{"compound": "MgGaRhO4", "space_group": "Imma", "method": "r2SCAN + spin-orbit coupling", "r²SCAN bandgap including SOC [eV]": 1.07}
{"compound": "PbHfO3–BaxSr1−xZrO3 (x = 0.5) heterointerface, strained to Ba0.5Sr0.5ZrO3 (001)", "method": "a dielectric-dependent hybrid + spin-orbit coupling", "Ev(PbHfO3) - Ev(Ba0.5Sr0.5ZrO3) [eV]": 1.117, "calculated Eg(PbHfO3) [eV]": 3.086, "calculated Eg(Ba0.5Sr0.5ZrO3) [eV]": 5.496}
{"compound": "Fr3SiTe3", "space_group": "C2/m", "method": "r2SCAN+rVV10", "formation energy per atom [eV per atom]": -0.96}
{"compound": "Mn3(P2O7)2", "space_group": "P1", "method": "r2SCAN+U", "mean atoms-in-molecules (AIM) charge on Mn [e]": 1.83, "mean atoms-in-molecules (AIM) charge on P [e]": 3.89, "mean atoms-in-molecules (AIM) charge on O [e]": -1.50}
{"compound": "Mg(0001)–PtS2 monolayer interface", "method": "r2SCAN+rVV10 with HSE06 band edges", "remark": "the sheet didn't stay whole; this method failed a lab check: a barrier's change between two contacts, against spectra", "Schottky barrier to the conduction band [eV]": 1.26, "Schottky barrier to the valence band [eV]": 1.39}
{"compound": "InAl2Sb3", "space_group": "Cc", "system": "at 600 kelvin", "method": "r2SCAN+rVV10", "frequency ω at which the normalized cumulative κL reaches 50% [cm^-1]": 30, "frequency ω at which the normalized cumulative κL reaches 90% [cm^-1]": 81}
{"compound": "W3MoTe6Se2", "space_group": "P3m1", "method": "r2SCAN + spin-orbit coupling", "remark": "The undoped crystal's own electrons and holes change the coefficient by 10 μV/K or more up to 10¹⁹ per cm³ at 300 K, up to 10¹⁹ at 600 K and up to 10²⁰ at 900 K, and the second set's often at heavier doping and lower temperature too. Those values, of which some even have their sign reversed, hang on the gap, and on giving electrons and holes the same relaxation time. r2SCAN usually makes a gap too narrow. HSE06 gives these bands a gap of 0.30 eV", "undoped conductivity σ along lattice vector a divided by scattering time τ at 300 K [×10¹⁸ per Ω m s]": 0.17, "undoped conductivity σ along lattice vector a divided by scattering time τ at 600 K [×10¹⁸ per Ω m s]": 1.5, "undoped conductivity σ along lattice vector a divided by scattering time τ at 900 K [×10¹⁸ per Ω m s]": 3.4}
{"compound": "SrPmAgS3", "space_group": "P21/m", "method": "DFT-r2SCAN", "me* [m₀]": 0.52}
{"compound": "U2PtC2", "space_group": "I4/mmm", "method": "DFT-r2SCAN", "density of states at the Fermi energy including spin-orbit interaction [per eV per atom]": 0.87}
{"compound": "RaAgAmTe3", "space_group": "Cmcm", "method": "r2SCAN+rVV10", "V/N [Å3/atom]": 33.9}
{"compound": "La3Cr2N6", "space_group": "I4/mmm", "method": "DFT-PBEsol", "largest local moment [Bohr magnetons]": 0.56, "spontaneous magnetization [T]": 0.00, "abs(P(EF)) [%]": 0.00, "energy advantage of parallel spin alignment over the best alternative arrangement [meV per magnetic atom]": -20}
{"compound": "Co2NbSi", "space_group": "Pnma", "method": "DFT-r2SCAN", "formation energy per atom [eV per atom]": -0.39}
{"compound": "YGe2NbO6", "space_group": "Amm2", "system": "(010) slab, 6.2 Å thick layer", "method": "HISS", "surface EA [eV]": 2.95}
{"compound": "FrRb2TaTe4", "space_group": "I-42m", "method": "SOGGA11", "me* [m₀]": 0.96}
{"compound": "MnNi5Zn2", "space_group": "I4/mmm", "method": "DFT-r2SCAN", "Mn 3d partial density of states at the Fermi level per eV per Mn atom": 0.32, "Ni 3d partial density of states at the Fermi level per eV per Ni atom": 0.57, "Zn 3d partial density of states at the Fermi level per eV per Zn atom": 0.015}
{"compound": "Ba6Te5S", "space_group": "C2/m", "method": "r2SCAN+rVV10", "elastic modulus c46 [GPa]": 10.9}
{"compound": "hexagonal Laves phase CeOs2", "method": "DFT-r2SCAN", "real part of the dielectric constant at a wavelength of 633 nm": 0.29, "imaginary part of the dielectric function at 633 nm": 34}
{"compound": "C30H24N4", "space_group": "P-1", "method": "r2SCAN+rVV10", "bulk modulus divided by modulus of rigidity": 2.26, "longitudinal sound velocity vL [km/s]": 3.54, "transverse elastic wave velocity vt [km/s]": 1.87, "average sound velocity [km/s]": 2.09, "Debye temperature [K]": 296, "minimum lattice thermal conductivity κ_min [W/mK]": 0.92}
{"compound": "cubic MgO(100) with a hexagonal CdS(10-10) overlayer", "method": "r2SCAN+rVV10", "interface separation energy [J m⁻²]": 0.425, "minimum distance across the interface d_min [Å]": 2.36, "interfacial dipole [eV]": 1.09}
{"compound": "α′-Ag3In", "space_group": "Pm-3m", "system": "under uniaxial strain of -0.5% in the [111] direction", "method": "BEEF-vdW", "remark": "doubtful: the k-mesh, or the interpolation on it, may be too coarse", "min. optical phonon freq. at Γ (imag. as negative) [cm^-1]": 82.96}
{"compound": "Zr4ON", "space_group": "I41md", "system": "(101) slab, O-terminated, with Zr beneath", "method": "DFT-r2SCAN", "workfunction [eV]": 3.38}
{"compound": "CaMg2", "space_group": "P63/mmc", "method": "DFT-r2SCAN", "V/N [Å3/atom]": 28.3, "measured": "volume = 28.62 Å³/atom (diffraction)"}
{"compound": "LiSr15Cu8Ir8O48", "space_group": "P1", "method": "r2SCAN+U", "magnetic moment [Bohr magnetons per atom]": 0.00}
{"compound": "huanzalaite (magnesium tungstate)", "system": "carriers: holes", "method": "a thermal average over PBEsol's bands (fitted to HSE06's)", "hole conductivity effective mass (HSE06 bands) [m₀]": 3.305}